First-principles data

Experiment gives Ag3In (Pm-3m) a volume of 17.79 Å³/atom (diffraction). alpha′-Ag3In (Pm-3m, cubic) was studied in DFT (r2SCAN), where its volume equals 18.3 Å³/atom.
Within PET-MAD-S 1.6 (machine-learned potential), ordered Pb2ZnSe0.5Te2.5 (Pm, monoclinic) (remark: without LO-TO splitting) is found to have a highest zone-center phonon of 216 cm-1.
As measured, CuI (F-43m) has a volume of 27.74 Å³/atom (diffraction). gamma-CuI (F-43m, cubic) was studied in r2SCAN+D4, where its volume equals 26.9 Å³/atom.
Within DFT (PBEsol), Ag2 B1 C2 (I4/mmm, tetragonal) (on the lattice of Sc2BC2) is found to have a mean distance to the nearest neighbour of 1.781 Å and a mean distance from the Ag site to its 5 nearest neighbours of 2.324 Å.